Computed values

When nickeline (nickel arsenide) [P6_3/mmc] (+3% biaxial strain in the (10-10) plane) is calculated with LDA, the cell volume per atom is 14 Å³ per atom. Experiment gives unstrained NiAs (P63/mmc) a volume of 14.07 Å³/atom (diffraction). When HfZrC2 [Pmmn] is calculated with r²SCAN, the cell volume per atom is 13 Å³ per atom.